Computed values

Within r²SCAN+rVV10, KAlHF3 (Pmmm) is found to have a density of 2.73 g/cm³, a formation energy with respect to competing phases of 27 meV/atom and a cohesive energy E_c of 4.42 eV per atom. hexagonal KAuSb (P63/mmc, #194) was studied in r²SCAN, where its density equals 6.19 g/cm³, its cohesive energy E_c equals 2.72 eV per atom and its Fermi-level density of states equals 0.56 per eV per atom. Experiment gives unstrained BaS (Fm-3m) a bulk modulus of 39.42 GPa (powder). rock-salt BaS (-0.75% biaxial strain in the (111) plane) was studied in GGA-PBEsol, where its incompressibility equals 48 GPa. Within GGA-PBEsol, scheelite-type ThGeO4 is found to have a magnetization M of 0.00 μB per atom. rhombohedral GaIn3O6 (R3, #146) (on the lattice of ScIn3O6) was studied in GGA-PBEsol (remark: doubtful), where its harmonic mean of the directional hole effective masses equals 1.653 m_e. Within PW91, rhombohedral KYS2 (R-3m, #166) (+0.75% biaxial strain in the (0001) plane) is found to have an energy difference ΔE with respect to the unstrained lattice of 0.851 meV/atom and a mean in-plane stress σ_∥ (positive = tensile) of 0.748 GPa. Within r²SCAN, monoclinic Ca2AlNbO6 (P21/c, #14) is found to have a magnetization M of 0.00 μB per atom. Within GGA-PBE, orthorhombic Cs2AuAs (Cmcm, #63) is found to have a density of 5.77 g/cm³, a formation energy with respect to competing phases of -111 meV/atom and a cohesive energy E_c of 2.36 eV per atom.